At the r2SCAN meta-GGA level, ZrRh4Zn2Ge in P4/mmm shows a resistivity times mean free path along worst axis of 38.7 ×10⁻¹⁶ Ω m².

At the r2SCAN shifted to the HSE06 gap level, rhombohedral CsNpF6 in R-3 shows a refractive index at 589 nm (across c) of 1.54 and a refractive index at 589 nm (along c) of 1.56.

At the r2SCAN+rVV10 level, a film of K(110) on SiC(110) [F-43m] (remark: this method failed a lab check: work of separation) shows a work of separation of 1.02 J/m².

At the r2SCAN meta-GGA level, η-carbide Ti3NiAl2C shows a density of 4.80 g/cm³, an energy above competing phases of -49 meV/atom, a cohesive energy of 5.53 eV/atom and a states at Fermi level of 0.81 per eV per atom.

At the r2SCAN meta-GGA level, trigonal YZr2N3 in P-3m1 shows a volume of 13 Å³/atom.

According to r2SCAN with spin–orbit coupling, hexagonal MnZn3 in P6_3/mmc has a magnetic anisotropy constant of -0.056 MJ/m³, a magnetic anisotropy energy of -0.020 meV per magnetic atom and a spin magnetisation of 0.73 T.

According to r2SCAN meta-GGA, Ni2SiO4 in Fd-3m has a bulk modulus of 227 GPa. In the lab, it shows a bulk modulus of 227 GPa (spinel, single crystal, static compression XRD).

According to r2SCAN meta-GGA, LiNbO3-type zinc metastannate has a largest Pockels coefficient of 2.22 pm/V, a largest n3r of 20.3 pm/V and a largest n3r over the permittivity along the field of 1.05 pm/V.

At the r2SCAN meta-GGA level, paratellurite (tellurium dioxide) shows an electronic permittivity of 5.01, an ionic permittivity of 16.1, a refractive index of 2.24, a birefringence of 0.141, a reflectance below the gap of 0.146 and an electronic polarisability of 6.17 Å³ per formula unit. In the lab, it shows an electronic permittivity of 5.38 (alpha, tetragonal paratellurite, single crystal, along c, 300 K, FT-IR reflectance), a refractive index of 2.26 (at 633 nm) and a size of the birefringence of 0.16 (paratellurite, single crystal, at 589 nm).

At the r2SCAN+rVV10 with HSE06 band edges level, nickel incorporated on the magnesium sublattice in tetragonal MgHgCd2S4 in I-42m (optimal growth conditions for forming the defect) shows a formation energy with Fermi level in mid gap of 0.47 eV.

At the r2SCAN and HSE06 level, RbFe2S3 in Cmcm shows a static dielectric constant of 8.

According to HSE06 hybrid DFT, a (111) slab of orthorhombic Mg2Al4Si5O18 in Cccm (terminated by half a layer of O over O, from the bulk band edges) has a surface electron affinity of 2.4 eV.